According to HSE06, PCl3 (space group Pnma) has a computed least direct gap of 5.02 eV.
According to r2SCAN+rVV10, Li2CdI4 (space group R3m) has a density of 4.50 g/cm³, an energy above competing phases of 46 meV/atom and a cohesive energy of 2.52 eV/atom.
According to r2SCAN+rVV10, defect chalcopyrite ZnGa2Te4 has a mean electron effective mass of 0.40 m_e.
According to LDA, NaCl-type BaS (remark: without LO-TO splitting) has a highest zone-center phonon frequency of 154 cm-1. In experiments on BaS (Fm-3m), the highest zone-centre phonon is 150 cm⁻¹ (infrared reflection TO mode).
According to VASP (PBEsol), Si with 10% Ge, doped with 10^19.55 cm⁻³ Al, grown at 650 °C has a log10 of the holes per cm³ of 19.55, an acceptor level of 0.0286 eV, a log10 of the solubility per cm³ of 18.42 and a supersaturation of 0.248 eV.
According to r2SCAN, ZnTeO3 (space group P6_3) has a volume of 15 Å³/atom. Measurements on ZnTeO3 (Pbca) find a volume of 14.46 Å³/atom (diffraction).
According to PBE, CsCl-type YRh(111) has a surface energy of 1.4 J/m2.
According to r2SCAN, KNa2Zn2Sb4 (space group P4/nmm) has a net magnetic moment of 0.0 μB/atom.
At the PBEsol level, In4GaPAs4 (space group R3m) (+2.4% uniaxial strain along [0001]) shows an energy relative to the unstrained cell of 4.562 meV/atom and a uniaxial stress, positive in tension of 2.320 GPa.
At the r2SCAN level, ThIrGe2Si (space group Imm2) shows a net magnetic moment of 0.0 μB/atom.
At the r2SCAN level, Th2N2ClF (space group P4/nmm) shows a volume of 18 Å³/atom.
According to r2SCAN, RuSbO4 (space group I4_1md) has a largest altermagnetic splitting of 0.46 eV, a mean altermagnetic splitting of 0.089 eV and a lead of the best altermagnetic order over the best other of 5.1 meV per magnetic atom.